{"compound": "tetragonal SrNiRuP₂", "space_group": "I4̄m2", "method": "DFT (r2SCAN)", "N_4d(EF) of Sr in states/(eV·Sr atom)": 0.42, "N_3d(EF) of Ni in states/(eV·Ni atom)": 0.55, "N_4d(EF) of Ru in states/(eV·Ru atom)": 0.81, "N_3p(EF) of P in states/(eV·P atom)": 0.36}
{"compound": "rhombohedral Pb₄MgS₅", "space_group": "R3̄m", "system": "pressurized to 1 GPa", "method": "LAK", "theoretical Eg [eV]": 0.92}
{"compound": "orthorhombic SrCa₂", "space_group": "Cmcm", "method": "DFT (r2SCAN)", "ρλ along the worst axis [×10⁻¹⁶ Ω m²]": 123}
{"compound": "trigonal SrYAgF₆", "space_group": "P3̄1c", "method": "DFT (r2SCAN)", "electric field gradient (EFG) Vzz at silver nuclei [×10²¹ V/m²]": 2.17, "asymmetry parameter η of the Ag EFG tensor": 0.00, "electric field gradient (EFG) Vzz at strontium nuclei [×10²¹ V/m²]": 0.96, "asymmetry parameter η of the Sr EFG tensor": 0.00, "magnitude of e²qQ/h at the Sr site [MHz]": 7.11, "highest ν_NQR(Sr) [MHz]": 1.18}
{"compound": "monoclinic C₁₃H₂₀O₇", "space_group": "P2₁", "method": "r2SCAN+rVV10", "me* along b [mₑ]": 8.4, "me* at 5° from the ab-plane normal [mₑ]": 13}
{"compound": "amorphous Zn65In35 oxide", "method": "r2SCAN+rVV10", "remark": "a learned potential made the glass", "minimum thermal conductivity at 300 K (Cahill-Pohl model) [W/m·K]": 0.90, "high-temperature amorphous limit of thermal conductivity (Cahill–Pohl) [W/m·K]": 1.0, "longitudinal acoustic (LA) sound velocity vLA [km/s]": 4.90, "transverse speed of sound [km/s]": 2.41}
{"compound": "rhombohedral Sc₄Pt₂Ag", "space_group": "R3̄m", "method": "DFT (r2SCAN)", "elastic constant C11 [GPa]": 147, "elastic constant C12 [GPa]": 102, "elastic constant C13 [GPa]": 82.1, "elastic constant C33 [GPa]": 158, "elastic constant C44 [GPa]": 39.4, "elastic constant C14 [GPa]": -1.5}
{"compound": "monoclinic C₆H₄ClIO", "space_group": "P2₁/c", "method": "r2SCAN+rVV10", "me* [mₑ]": 4.90}
{"compound": "tetragonal Ba₂MgGa₄Ge₃", "space_group": "P4̄m2", "method": "DFT (r2SCAN)", "elastic constant C11 [GPa]": 69.0, "elastic constant C12 [GPa]": 50.7, "elastic constant C13 [GPa]": 33.8, "elastic constant C33 [GPa]": 72.9, "elastic constant C44 [GPa]": 31.8, "elastic constant C66 [GPa]": 29.6}
{"compound": "diamond cubic Si", "space_group": "Fd-3m", "system": "Al on Si's site next to a vacancy of Si", "method": "DFT (r2SCAN)", "minimum energy found with respect to the nearest pair for charge -1 and defect–defect distance 3.85 Å [eV]": 0.81, "minimum energy found with respect to the nearest pair for charge -1 and defect–defect distance 4.52 Å [eV]": 1.29, "minimum energy found with respect to the nearest pair for charge -1 and defect–defect distance 5.45 Å [eV]": 1.29}
{"compound": "orthorhombic Mg₂CdSe₃", "space_group": "Cmc2₁", "method": "DFT (r2SCAN)", "volumetric mass density [g/cm3]": 4.08, "decomposition energy ΔEd (compound minus competing phases) [meV per atom]": 1, "cohesive energy [eV per atom]": 3.25}
{"compound": "trigonal CaCd₂As₂", "space_group": "P3̄m1", "system": "p-type carriers", "method": "HSE06 + spin-orbit coupling", "Seebeck coefficient at 900 K and a carrier concentration of 1e+18 cm⁻³ [μV/K]": 585, "Seebeck coefficient at 900 K and a carrier concentration of 1e+19 cm⁻³ [μV/K]": 414, "Seebeck coefficient at 900 K and a carrier concentration of 1e+20 cm⁻³ [μV/K]": 226, "Seebeck coefficient at 900 K and a carrier concentration of 1e+21 cm⁻³ [μV/K]": 88}
{"compound": "(100) orthorhombic UMoC₂ surface", "space_group": "Pnma", "system": "top layer UMo, then C", "method": "DFT (r2SCAN)", "specific surface energy [J m⁻²]": 3.24}
{"compound": "trigonal Hf₂Zr₂C", "space_group": "P3̄m1", "method": "SevenNet-l3i5 (machine-learned potential)", "volume per atom [Å^3/atom]": 19.5}
{"compound": "tetragonal Lu₂Si₂O₇", "space_group": "P4₃2₁2", "method": "DFT (r2SCAN)", "square root of the per-axis mean-square displacement (MSD) of Lu at 0 K [Å]": 0.029, "square root of the per-axis mean-square displacement (MSD) of Si at 0 K [Å]": 0.039, "square root of the per-axis mean-square displacement (MSD) of O at 0 K [Å]": 0.054}
{"compound": "CaMg2SbAs", "space_group": "P3m1", "method": "DFT-PBEsol", "GH [GPa]": 31.33, "VRH Young's modulus [GPa]": 76.94, "C11 [GPa]": 90.71, "C12 [GPa]": 33.13, "C13 [GPa]": 25.50}
{"compound": "FeRu4Al3", "space_group": "P4/mmm", "method": "DFT (r2SCAN)", "shear modulus μ [GPa]": 121, "Young's modulus of elasticity [GPa]": 308}
{"compound": "VAsO4", "space_group": "Pnna", "method": "hybrid DFT (HSE06)", "theoretical Eg [eV]": 2.55}
{"compound": "cubic Cr", "space_group": "Pm3̄n", "system": "magnesium at a substitutional site (14-fold site), sublattice concentration 1/32", "method": "DFT-PBEsol", "density of states within about 0.4 eV of the Fermi energy [states/eV per atom]": 0.840}
{"compound": "hexagonal MnNiAs", "space_group": "P6̄2m", "method": "DFT (r2SCAN)", "root mean square atomic displacement (Mn, ∥ c, 298 K) [Å]": 0.089, "root mean square atomic displacement (Mn, ⊥ c, 298 K) [Å]": 0.091, "root mean square atomic displacement (Ni, ∥ c, 298 K) [Å]": 0.107, "root mean square atomic displacement (Ni, ⊥ c, 298 K) [Å]": 0.083, "root mean square atomic displacement (As, ∥ c, 298 K) [Å]": 0.078, "root mean square atomic displacement (As, ⊥ c, 298 K) [Å]": 0.079}
{"compound": "LaGa2Al", "space_group": "Ama2", "method": "DFT (r2SCAN)", "mean La Bader volume [Å^3]": 23.6, "mean Ga Bader volume [Å^3]": 22.3, "mean Al Bader volume [Å^3]": 19.2}
{"compound": "monoclinic Cu₂CdSnTe₃Se", "space_group": "Cm", "method": "DFT (r2SCAN)", "r2SCAN-BTE phonon thermal conductivity at 300 K, maximised over all directions [W/m·K]": 4.55, "r2SCAN gain in phonon thermal conductivity at 300 K with all elements monoisotopic [%]": 1.0}
{"compound": "monoclinic Al₂Se₃", "space_group": "Cm", "method": "PET-MAD-S 1.6+D3(BJ) (machine-learned potential)", "volume per atom [Å^3/atom]": 22.8, "measured": "Al2Se3 (Cc): volume 24.63 Å³/atom (diffraction)"}
{"compound": "rhombohedral Mn₂S₃", "space_group": "R3̄c", "method": "DFT-PBEsol", "volume per atom [Å^3/atom]": 14.5}